| Crystal | Space group | System | experimental value | Method | Remark | Highest phonon wavenumber at q = 0 (without LO–TO splitting) [cm-1] |
|---|---|---|---|---|---|---|
| tetragonal Be1 Cd4 Te5 | No. 82 | - | - | PBEsol | without LO-TO splitting | 425 |
| SrBr2·H2O | Pnma | - | - | r²SCAN | without LO-TO splitting | 3689 |
| RbMgPO4 | Pnma | - | - | r²SCAN | has imaginary modes; without LO-TO splitting | 1168 |
| tetragonal Ag4 H5 Li1 | No. 87 | - | - | r²SCAN | without LO-TO splitting | 1271 |
| rhombohedral Fe1 O3 Sb1 | No. 161 | - | - | CHGNet 0.3.0 (machine-learned potential) | not the ground state; without LO-TO splitting | 660 |
| monoclinic Dy1 H6 O6 P3 | No. 12 | - | - | r2SCAN+rVV10 | has imaginary modes; without LO-TO splitting | 2477 |
| triclinic As1 Ge2 P2 Sb1 Zn2 | No. 1 | +2.4% equibiaxial strain in (001) | - | r²SCAN | without LO-TO splitting | 355 |
| PdCu2 | P-3m1 | - | - | PBEsol | without LO-TO splitting | 246 |
| full-Heusler Co2MnSb | - | at 6 GPa | - | HSE06 | without LO-TO splitting | 254 |
| trigonal In3 Pd2 | No. 164 | under biaxial strain of -2.4% in the (0001) plane, other dimensions fixed | - | r²SCAN | doubtful: the k-mesh, or the interpolation on it, may be too coarse; without LO-TO splitting | 196 |
| rhombohedral Al3 Ga1 N4 | No. 160 | at the lattice parameters of InAl3N4 | - | PBEsol | without LO-TO splitting | 735 |
| MoPtTi | Cmmm | - | - | HSE06 | without LO-TO splitting | 293 |
| orthorhombic Ga1 Si1 Ti1 | No. 63 | at 3 GPa | - | PBEsol | without LO-TO splitting | 412 |
| chalcopyrite AgInSe2 | - | +1.5% equibiaxial strain in (110) | unstrained AgInSe2 (I-42d): highest zone-centre phonon 219 cm⁻¹ (single crystal, polarised far-infrared reflectivity at room temperature) | HSE06 | without LO-TO splitting | 204 |
| AuCd-type NbPt | - | shear strain of +5.4% between the [010] and [001] directions | - | PBEsol | without LO-TO splitting | 214 |
| rhombohedral F6 Mn1 V1 | No. 148 | - | - | PET-OMat-S (machine-learned potential) | without LO-TO splitting | 575 |
| rhombohedral Ba1 F6 Hf1 | No. 166 | - | - | r²SCAN | has imaginary modes; without LO-TO splitting | 608 |
| orthorhombic C1 Ge7 | No. 25 | - | - | GFN1-xTB (tight binding) | without LO-TO splitting | 438 |
| rhombohedral Cl4 H3 K1 | No. 167 | - | - | r²SCAN | without LO-TO splitting | 2317 |
| rhombohedral Cr1 Hf1 Mo3 Zr1 | No. 160 | - | - | HSE06 | without LO-TO splitting | 330 |
| triclinic Cu1 F6 Zr1 | No. 2 | - | - | r²SCAN | without LO-TO splitting | 638 |
| InGaAl2Sb2As2 | Cm | - | - | r²SCAN | without LO-TO splitting | 337 |
| Na2Li2SSe | P4mm | - | - | PBEsol | without LO-TO splitting | 426 |
| tetragonal P3 Rh4 Y1 | No. 123 | - | - | PBEsol | without LO-TO splitting | 440 |
| cubic Nb1 Ti1 V4 | No. 216 | at the lattice parameters of TiNbCr4 | - | HSE06 | without LO-TO splitting | 385 |
| monoclinic C3 Ca7 F8 N6 | No. 11 | - | - | r2SCANh | without LO-TO splitting | 2109 |
| Au2In2BiSb | R3m | - | - | PBEsol | without LO-TO splitting | 127 |
| tetragonal Co1 Pd1 Sc2 | No. 123 | - | - | HISS | doubtful; without LO-TO splitting | 289 |
| Co2GaAl | Fm-3m | - | - | r²SCAN | without LO-TO splitting | 347 |
| cubic Ge1 Ir1 | No. 198 | - | - | PBEsol | without LO-TO splitting | 224 |
| CaGa2Bi2 | P63/mmc | - | - | MACE-MPA-0 (machine-learned potential) | without LO-TO splitting | 200 |
| BaCa2Zn | P4/mmm | - | - | MACE-MPA-0 (machine-learned potential) | without LO-TO splitting | 150 |